Simulation summary

monoclinic V3Se5 (C2/m) by r2SCAN+rVV10 -> largest local moment 1.88 μ_B, abs((N_↑ − N_↓)/(N_↑ + N_↓)) at EF 98 %, E(lowest non-FM order) − E(FM) 13 meV per magnetic atom
hexagonal MnAl3 (P63/mmc) by r²SCAN -> largest local moment 2.77 μ_B, μ0M 0.48 T, abs((N_↑ − N_↓)/(N_↑ + N_↓)) at EF 23 %, E(lowest non-FM order) − E(FM) 4 meV per magnetic atom
tetragonal PtCrSbO6 (P42nm) by r2SCAN+U -> largest local moment 2.41 μ_B, μ0M 0.00 T, E(lowest non-FM order) − E(FM) -3 meV per magnetic atom
tetragonal Cs2Rb4Mn2O5 (P42/mnm) by r2SCAN+U -> largest local moment 3.73 μ_B, μ0M 0.00 T, E(lowest non-FM order) − E(FM) -39 meV per magnetic atom
cubic Fe4CN3 (P-43m) by r²SCAN -> largest local moment 2.78 μ_B, μ0M 0.00 T, abs((N_↑ − N_↓)/(N_↑ + N_↓)) at EF 0.00 %, E(lowest non-FM order) − E(FM) -36.7 meV per magnetic atom
Sr2Cr3As2O2 (I4/mmm) by r²SCAN -> largest local moment 3.13 μ_B, μ0M 0.00 T, abs((N_↑ − N_↓)/(N_↑ + N_↓)) at EF 0.00 %, E(lowest non-FM order) − E(FM) -205 meV per magnetic atom; vs experiment: ordered moment = 3.34 μB (for Cr, neutron powder diffraction)
monoclinic ZrWO4 (C2/m) by r2SCAN+U -> largest local moment 0.96 μ_B, μ0M 0.00 T, E(lowest non-FM order) − E(FM) -5.6 meV per magnetic atom
orthorhombic CdMnSe2 (Pna21) by r2SCAN+rVV10 -> largest local moment 4.24 μ_B, μ0M 0.00 T, E(lowest non-FM order) − E(FM) -76 meV per magnetic atom
orthorhombic Bi2FeO5 (Pmc21) by r2SCAN+U (remark: the magnetic order is undecided) -> largest local moment 3.56 μ_B, μ0M 0.22 T, abs((N_↑ − N_↓)/(N_↑ + N_↓)) at EF 37 %, E(lowest non-FM order) − E(FM) -2 meV per magnetic atom
MgMo2O4 (Fd-3m) by r2SCANh -> largest local moment 1.58 μ_B, μ0M 0.00 T
Ti3W6Co (P4/mmm) by r²SCAN (remark: the magnetic order is undecided) -> largest local moment 1.31 μ_B, μ0M 0.03 T, abs((N_↑ − N_↓)/(N_↑ + N_↓)) at EF 7 %, E(lowest non-FM order) − E(FM) 0.0 meV per magnetic atom
V4Ru2Pt3 (I4/mmm) by r²SCAN -> largest local moment 0.94 μ_B, μ0M 0.02 T, abs((N_↑ − N_↓)/(N_↑ + N_↓)) at EF 1 %, E(lowest non-FM order) − E(FM) -12 meV per magnetic atom